rhombohedral bismuth telluride [R-3m], pressurized to 3 GPa by r2SCAN+D3(BJ) => (V − V0)/V0 -7.388 %
amorphous La59Hf31Zr5Te5 oxide by r2SCAN+rVV10 (remark: a learned potential made the glass) => specific mass 7.03 g/cm³
Ag2Mg4Sr [P42/mnm], (110) surface, outermost layer a half-occupied layer of Mg, subsurface Mg2Ag and, on the other side, outermost layer a half-occupied layer of Mg, subsurface Sr2Ag2 by r²SCAN => surface energy averaged over both terminations 0.84 J m⁻², mean direction-averaged surface stress (tensile positive) 0.5 N/m
NbAl7 [Fm-3m] by GGA-PBEsol (remark: doubtful: two programs disagree under PBEsol) => ρ(300 K) 44 uOhm cm
Zn2Cd2KP3 [R-3m] by r²SCAN => electron band mass 0.13 m₀
Pmmn Cu3Ge(001) on P-3m1 Pr2O2S(0001), fit 3 by r2SCAN+rVV10 => shortest interfacial contact distance 1.93 Å, interfacial dipole 1.14 eV
Ti2MoSn [P4/mmm] by GGA-PBEsol => wavenumber of the lowest-lying optical phonon at the Brillouin zone centre (negative if imaginary) 142.7 cm⁻¹, ρph(300 K) in the ab plane 36.54 uOhm cm, c-axis ρe-ph at 300 K 31.03 uOhm cm, electron-phonon interaction constant lambda 0.375, mean free path le of conduction electrons at 300 K 5.575 nm
TiZr2Pb3O9 [P3m1] by r²SCAN => splitting of the top two valence bands 0.42 eV
51R-silicon carbide by r²SCAN => electron band mass 0.52 m₀ [observed: SiC (alpha, wurtzite, P63mc): electron mass = 0.6 m_e (300 K)]
bcc indium by r²SCAN => ωp 10.73 eV, RMS Fermi velocity 16.3 ×10⁵ m/s, resistivity–mean free path product (ρλ) 7.06 ×10⁻¹⁶ Ω m² [observed: In (I4/mmm): plasma energy = 10.9 eV (unrestricted Drude plus two-Lorentz fit)]
GaAuCd2Te4 [I-42m] by r2SCAN+rVV10 => electron eff. mass (ab plane) 0.059 m₀, me*[001] 0.053 m₀
MoTmO4Cl [C2/m] by r²SCAN => 46 component of the elastic stiffness tensor in Voigt notation 7.6 GPa
CaAu5 contact on GaAs(001) by r²SCAN => interface energy per unit area 0.40 J m⁻²
AgH2F4 [Fddd] by r2SCAN+rVV10 => formation energy per atom -1.5 eV per atom
ZnPtIrHf [F-43m] by r²SCAN => Re(ε) at 633 nm -4.2, imaginary part of the dielectric function at 633 nm 12
delta-TiH2 [Fm-3m] by r²SCAN => 3d-projected local density of states at the Fermi level per eV per titanium atom 1.47, 1s-projected local density of states at the Fermi level per eV per hydrogen atom 0.001
Y2Si2O7 glass by r2SCAN+rVV10 (remark: a learned potential made the glass) => dielectric constant (electronic part) 3.11, relative permittivity εr (static) 11.0
ordered Rb1.5Na0.5AuAs [Pm] by r2SCAN+rVV10 => electron band mass 0.34 m₀
ZnRaAsF [P4/nmm] by r²SCAN => electron band mass 0.23 m₀
barium metatantalate [C2/m] by SevenNet-l3i5 (machine-learned potential) (remark: without LO-TO splitting) => ω_max(Γ) 825 cm⁻¹
osmium diantimonide [Pnnm], 600 K by r²SCAN => median phonon MFP for thermal transport 31 nm, median phonon group velocity (heat-carrying modes) 2.3 km/s, median relaxation time τ of the heat carriers 14 ps
BiZrCa [I4/mmm] by r2SCAN+rVV10 => shortest Zr–Zr bond length 3.13 Å, NN Zr–Bi separation 3.14 Å, NN Ca–Bi separation 3.20 Å
BaMg9Ga3 [C2/m] by r²SCAN => electronic density of states at the Fermi level N(EF) 0.35 per eV per atom
PdNaF3 [P21/m] by r²SCAN => formation energy per atom -2.0 eV per atom